First-principles data

crystal; space group; system; theory; remark; result; experiment
hexagonal La2O3; P-3m1; interstitial H, in the growth that favours it most; r2SCAN with HSE06 band edges; further charges may be stable; "defect formation energy of the +1 charge state for EF at the valence band edge -1.73 eV; defect formation energy of the -1 charge state for EF at the valence band edge 4.70 eV"; -
Mg₃O₆Te; R3, no. 146; H interstitial defect; HSE06; -; "(1+/0) defect level above the top of the valence band 4.12 eV; (1+/0) defect level below the bottom of the conduction band 0.91 eV; (0/1-) defect level above the top of the valence band 4.14 eV; (0/1-) defect level below the bottom of the conduction band 0.90 eV"; -
BaO₈P₂Pt; C2/m, no. 12; -; r²SCAN; -; electron effective mass m* 1.90 m_e; -
V6Mo5Pt; Immm; -; r²SCAN; -; "mean Bader atomic volume of vanadium 10.4 Å^3; mean Bader atomic volume of molybdenum 17.4 Å^3; mean Bader atomic volume of platinum 21.4 Å^3"; -
Mg₂Si; Fm3̄m, no. 225; -; r²SCAN; -; "mass density 2.00 g cm⁻³; ΔE vs. competing phases -85 meV atom⁻¹; cohesive energy 2.90 eV/atom"; density 1.94 g/cm³ (300 K)
cubic Mg₃NF₃(100) on trigonal CaMg₂N₂(0001); -; -; r2SCAN+rVV10 with HSE06 band edges; -; "ΔEv (Mg₃NF₃ relative to CaMg₂N₂) -1.67 eV; ΔEc (Mg₃NF₃ relative to CaMg₂N₂) 0.506 eV"; -
In4Ga5Sn; P4/nmm; -; r²SCAN; -; "average In Bader charge 0.11 e; average Ga Bader charge -0.12 e; average Sn Bader charge 0.18 e"; -
tetragonal ZnGeP₂(100) on tetragonal ZnSiAs₂(100), coincidence cell 3; -; -; HSE06; not checked against measurements; "ΔEv (ZnGeP₂ relative to ZnSiAs₂) -0.24 eV; ΔEc (ZnGeP₂ relative to ZnSiAs₂) -0.07 eV"; -
Mo₅Nb₃; Im3̄m, no. 229; -; r²SCAN; -; "temperature coefficient of resistance (TCR) at 300 K 0.38 % per K; electrical resistivity at 77 K 0.50 micro-ohm cm; electrical resistivity ρ at 300 K of a 8 nm wire oriented along the most favourable of the three axes 15 micro-ohm cm; current-weighted electron mean free path at 300 K 18 nm; Drude relaxation time at 300 K 18 fs; electronic heat conductivity λe at 300 K by the Wiedemann–Franz–Lorenz law 160 W/(m K)"; -
As₃HfY₂; I4/mmm, no. 139; -; r²SCAN; -; N(EF) with SOC 0.26 per eV per atom; -
Cu₂RbSb₂Y; P3̄m1, no. 164; -; r2SCAN+rVV10; -; "Y-4d N(EF) per eV per Y atom 0.54; Cu-3d N(EF) per eV per Cu atom 0.042; Sb-5s N(EF) per eV per Sb atom 0.009; Sb-5p N(EF) per eV per Sb atom 0.16"; -
Y3HgS; Pnma; (102) surface; r²SCAN; -; surface formation energy 1.1 J/m²; -
AsCo₂HO₅; Pnnm, no. 58; -; r2SCAN+U; -; Weiss temperature -44 K; -
Mg₁₄NiZn; P6̄m2, no. 187; -; r²SCAN; -; average interband dielectric loss factor ε″ over the 800–2500 nm band 67; -
InLaSeTe; Pm, no. 6; -; HSE06; -; "mass density 6.600 g cm⁻³; mean distance to the closest neighbouring atom 2.912 angstrom; length of lattice vector a 4.299 angstrom; unit-cell parameter b 13.73 angstrom; c 6.250 angstrom; conventional unit-cell parameter β 109.7 deg"; -
CuKLi₄O₂Se; P4/mmm, no. 123; -; PBEsol; -; "lowest zone-centre optic mode frequency (negative when imaginary) 56.07 cm-1; relative permittivity εr (electronic contribution, averaged over directions) 4.024; mean long-wavelength refractive index 2.006"; -
GdSe₄SiTl; P2₁, no. 4; -; r2SCAN+rVV10; -; net magnetic moment μ 0.0 μB/atom; -
AlTi₃Zn; Cmcm, no. 63; -; r²SCAN; -; net magnetic moment μ 0.0 μB/atom; -
Ag₅LaSe₄; C2/m, no. 12; biaxially strained by -0.8% in the (100) plane; r²SCAN; -; volume 24 Å³/atom; -
CaAg4P2; Cmmm; -; r²SCAN; -; "shortest P–P bond length 2.22 angstrom; nearest-neighbour Ag–P distance 2.62 angstrom; nearest-neighbour Ca–P distance 3.12 angstrom"; -
Hf₅Si₄V; P4/m, no. 83; -; Meep, on r2SCAN; -; "dense L/S contrast of the mask 95.2 %; reticle-induced offset in best focus between two pitches 5.3 nm"; -
As₂BaZn₂; P4/mmm, no. 123; -; r²SCAN; -; volume 23 Å³/atom; As2BaZn2 (Pnma): volume 23.19 Å³/atom (diffraction)
tetragonal InGaSb₂(100) [zincblende (110)] on orthorhombic LaYO₃(001); -; -; r2SCAN+rVV10 with HSE06 band edges; -; "ΔEv (InGaSb₂ relative to LaYO₃) 3.05 eV; ΔEc (InGaSb₂ relative to LaYO₃) -3.19 eV"; -
ScPt3 on ZnTe(001); -; -; r2SCAN with HSE06 band edges; this method failed its lab check; "Schottky barrier height for electrons 1.33 eV; Schottky barrier height for holes 0.63 eV"; -
BaF₆Ti; R3̄m, no. 166; vacant F site; r2SCAN with HSE06 band edges; -; "ZPL energy for hole capture by the 0 charge state 5.61 eV; lattice reorganization energy λ (h⁺ capture, initial q = 0) 1.20 eV; avg. phonon energy (h⁺ capture at q = 0) 58 meV; lower bound on the Huang–Rhys factor S for hole capture in charge state 0 20.6; classical barrier ΔEb for non-radiative hole capture in the 0 charge state 4.07 eV; free-to-bound emission peak (radiative hole capture, initial q = 0) 4.41 eV"; -
AlCa₃O; Pm3̄m, no. 221; -; PBEsol; -; D(E) averaged from about 0.2 eV below to about 0.2 eV above EF 0.733 states/eV per atom; -
Co₂LaNSi; Cmcm, no. 63; fixed LaMn₂SiN cell; HSE06; -; highest spin moment of any atom 2.088 μ_B; -
amorphous LaSrOx (La:Sr = 72:28); -; -; r2SCAN+rVV10; a learned potential made the glass; ρ 5.69 g cm⁻³; -
Se₄SnTe; C2/m, no. 12; -; r2SCAN+rVV10; -; "electron effective mass m* (in-plane) 0.35 m_e; DOS effective mass md* of the conduction band 0.63 m_e; effective density of states at the conduction band edge at 300 K 1.3e+19 cm^-3; splitting between the lowest and second-lowest conduction bands 1.32 eV; effective hole mass 0.53 m_e; in-plane hole mass 0.46 m_e"; -
rutile O₂Ru; -; -; SCAN; in its own antiferromagnetic order; net magnetic moment μ 0.0 μB/atom; -
Ca2SiSe4; Pnma; interstitial Si; r2SCAN+rVV10 with HSE06 band edges; -; "0–0 transition energy for electron capture starting from charge state +2 1.87 eV; structural relaxation energy after a defect of charge +2 captures an electron 0.37 eV; mean phonon energy of the q → q − 1 electron-capture transition with q = +2 23 meV; Huang–Rhys factor S (lower bound, electron capture, q = +2) 15.9; classical electron capture barrier ΔEb (initial charge +2) 1.51 eV; PL band maximum ħω_max for radiative capture of a CBM electron in charge state +2 1.50 eV"; -
AlF₅Mn; Cmcm, no. 63; -; r2SCAN+U; -; theoretical lowest direct bandgap 4.90 eV; -